{"formula": "perovskite CaZrS3", "sg": "Pnma", "case": "holes", "xc": "HSE06 + SOC", "highest power factor over relaxation time (with a coefficient of at least 100 microvolt per K, 300 K) [×10¹⁰ W/(m K² s)]": 4.2, "highest power factor over relaxation time (with a coefficient of at least 100 microvolt per K, 600 K) [×10¹⁰ W/(m K² s)]": 23}
{"formula": "ScAl3C3", "sg": "P63/mmc", "xc": "DFT (r2SCAN)", "electrons per atom (filled shells, Sc 3d)": 1.7, "band centre from the valence band top (filled shells, Sc 3d) [eV]": -3.39, "electrons per atom (filled shells, Al 3p)": 1.6, "electrons per atom (filled shells, C 2p)": 3.8, "band centre from the valence band top (filled shells, C 2p) [eV]": -3.23}
{"formula": "(010) Ba3Al2Se6 surface", "sg": "C2/c", "case": "terminated by Ba over 2 Se, from the bulk band edges", "xc": "r2SCAN+rVV10", "surface ionization energy [eV]": 4.0}
{"formula": "C22H32N2O11", "sg": "P1", "xc": "r2SCAN+rVV10", "elastic constant (C45) [GPa]": 0.4, "elastic constant (C46) [GPa]": -1.5, "elastic constant (C56) [GPa]": -0.9}
{"formula": "Bi3Se4", "sg": "R-3m", "case": "start: r²SCAN", "xc": "G0W0 from r2SCAN", "lifetime of electrons at 2 eV by G0W0 [fs]": 4.2, "inelastic mean free path of electrons at 2 eV by G0W0 [nm]": 2.5, "inelastic mean free path of electrons at 5 eV by G0W0 [nm]": 2.1}
{"formula": "ZrPd2Cu", "sg": "Pmmn", "xc": "DFT (r2SCAN)", "quadrupole coupling size (Pd) [MHz]": 47.4, "highest NQR line (Pd) [MHz]": 13.5, "field gradient Vzz (Cu) [×10²¹ V/m²]": 5.50, "field gradient's asymmetry (Cu)": 0.19, "quadrupole coupling size (Cu) [MHz]": 29.3, "highest NQR line (Cu) [MHz]": 14.7}
{"formula": "NiGaO3", "sg": "P6_3/mmc", "xc": "WC", "calculated band gap [eV]": 0.0}
{"formula": "CuAuSeS3", "sg": "P2_1/m", "xc": "r2SCAN shifted to the HSE06 gap", "refractive index at 589 nm (at 42° from a)": 3.80, "refractive index at 589 nm (at 40° from c)": 4.18, "refractive index at 589 nm (along b)": 4.47}
{"formula": "Au4Cu2Zn3", "case": "(001)-cut slab, approximately 12 Å thick, indexed in the unit cell of the ordered structure", "xc": "DFT (PBEsol)", "density of states within about 0.2 eV of the Fermi level [states/eV per atom]": 0.269}
{"formula": "LaGaO3", "sg": "Imma", "xc": "DFT (r2SCAN)", "electron Frohlich coupling": 1.72, "electron polaron binding [meV]": 117, "electron polaron mass [m_e]": 0.61, "mean longitudinal polar phonon [meV]": 67}
{"formula": "BeCdSi2As4", "sg": "I-4", "case": "holes", "xc": "HSE06 + SOC", "Seebeck coefficient at 300 K (doping 1e+18 per cm³) [μV/K]": 401, "Seebeck coefficient at 300 K (doping 1e+19 per cm³) [μV/K]": 231, "Seebeck coefficient at 300 K (doping 1e+20 per cm³) [μV/K]": 117, "Seebeck coefficient at 300 K (doping 1e+21 per cm³) [μV/K]": 50}
{"formula": "NaGeO(AsO4)", "sg": "C2/c", "case": "at 600 K", "xc": "DFT (r2SCAN)", "frequency below which heat is carried (50%) [cm-1]": 75, "frequency below which heat is carried (90%) [cm-1]": 297}
{"formula": "Ti3PN2", "sg": "P6_3/mmc", "xc": "DFT (r2SCAN)", "field gradient Vzz (P) [×10²¹ V/m²]": -3.18, "field gradient's asymmetry (P)": 0.00, "field gradient Vzz (N) [×10²¹ V/m²]": -0.10, "field gradient's asymmetry (N)": 0.00, "quadrupole coupling size (N) [MHz]": 0.051, "highest NQR line (N) [MHz]": 0.038}
{"formula": "C12H8CuN8NiO4", "sg": "C2/c", "xc": "r2SCAN+rVV10", "elastic constant (C11) [GPa]": 69.3, "elastic constant (C12) [GPa]": 50.0, "elastic constant (C13) [GPa]": 18.0, "elastic constant (C22) [GPa]": 58.3, "elastic constant (C23) [GPa]": 7.6, "elastic constant (C33) [GPa]": 17.4}
{"formula": "WFe5P3", "sg": "Amm2", "xc": "DFT (r2SCAN)", "density [g/cm³]": 8.54, "cohesive energy [eV/atom]": 4.87, "states at Fermi level [per eV per atom]": 0.474}
{"formula": "(010) YAl3C3 surface", "sg": "Pbca", "xc": "DFT (r2SCAN)", "surface energy [J/m2]": 1.7}
{"formula": "Sc3Zn2Al", "sg": "P4/mmm", "xc": "DFT (r2SCAN)", "quadrupole coupling size (Al) [MHz]": 2.79, "highest NQR line (Al) [MHz]": 0.837}
{"formula": "monoclinic Ba2BiTaO6", "xc": "r2SCAN with HSE06 band edges", "remark": "The perfect crystal gains by a distortion that a defect or a carrier set off in another calculation, so it is probably unstable at 0 K, and these numbers are for the undistorted form", "p type limit above valence band [eV]": 0.80}
{"formula": "CrPaS4", "sg": "C2/c", "xc": "hybrid DFT (HSE06)", "calculated least direct gap [eV]": 2.21, "calculated band gap with spin-orbit coupling [eV]": 2.00}
{"formula": "SrPdIrAl5", "sg": "Imm2", "xc": "DFT (LDA)", "remark": "doubtful: it includes the strain energy of another functional's geometry", "formation energy [eV/atom]": -0.7}
{"formula": "Fm-3m PbF2(110) on P63/mmc AgAlO2(10-10)", "xc": "r2SCAN+rVV10", "work of separation [J/m²]": 0.697, "shortest distance across [Å]": 1.87, "interface dipole [eV]": -1.58}
{"formula": "LiScPdGe", "sg": "P4_222", "xc": "hybrid DFT (HSE06)", "calculated band gap [eV]": 0.0}
{"formula": "paratellurite (TeO2)", "xc": "DFT (r2SCAN)", "refractive indices for light polarised (across c)": 2.190, "refractive indices for light polarised (along c)": 2.331, "experimental value": "refractive index = 2.27 (at 633 nm, in the basal plane, 298 K), refractive index = 2.4088 (alpha-TeO2 (paratellurite), single crystal, at 639 nm, along c)"}
{"formula": "Rb5AlMo4O16", "sg": "P1", "xc": "DFT (r2SCAN)", "field gradient Vzz (Al) [×10²¹ V/m²]": -1.53, "field gradient's asymmetry (Al)": 0.23, "quadrupole coupling size (Al) [MHz]": 5.41, "highest NQR line (Al) [MHz]": 1.61}
{"formula": "SrPdSn3", "sg": "I4mm", "xc": "DFT (r2SCAN)", "elastic constant (C11) [GPa]": 83.0, "elastic constant (C12) [GPa]": 51.3, "elastic constant (C13) [GPa]": 54.1, "elastic constant (C33) [GPa]": 90.4, "elastic constant (C44) [GPa]": 21.8, "elastic constant (C66) [GPa]": 24.3}
{"formula": "Na4CuPd3O8", "sg": "C2/m", "xc": "DFT (r2SCAN)", "hole mass (at 28° from [101]) [m_e]": 1.6, "hole mass (along b) [m_e]": 3.1, "hole mass (at 11° from [10−1]) [m_e]": 23}
{"formula": "KPu2S6", "sg": "Immm", "xc": "DFT (r2SCAN)", "magnetisation [T]": 0.47, "spin polarisation at Fermi level [%]": 100}
{"formula": "CdIn3AsTe4", "sg": "P1", "xc": "hybrid DFT (HSE06)", "complexity factor of the electrons in HSE06": 0.9, "electron mass in HSE06, in the lightest direction [mₑ]": 0.11, "electron mass in HSE06, in the heaviest direction [mₑ]": 0.11, "least vertical distance from the electrons' band to the next, near its edge, in HSE06 [eV]": 2.06, "assured complexity factor of the electrons in HSE06": 0.9, "assured density-of-states mass of the electrons in HSE06 [mₑ]": 0.10}
{"formula": "InVO4", "sg": "Cmcm", "case": "at 10 GPa", "xc": "DSH", "calculated smallest direct gap [eV]": 6.319}
{"formula": "TiNi4Al5", "sg": "P4/mmm", "case": "-1% biaxial strain in the (001) plane", "xc": "MEAM (force field)", "remark": "doubtful: it relaxed to a cell whose proportions differ from the given one's by over 8%", "energy relative to the unstrained cell [meV/atom]": 0.982, "mean in-plane stress, positive in tension [GPa]": -1.104}
{"formula": "(010) ordered Sc0.5Ga0.5N surface", "sg": "Cm", "case": "6.7 Å slab", "xc": "DFT (r2SCAN)", "surface energy [J/m2]": 1.5}
{"formula": "Y2ScIn3Te6", "sg": "C2/m", "xc": "r2SCAN+rVV10", "states at the Fermi level [per eV per atom]": 0.046}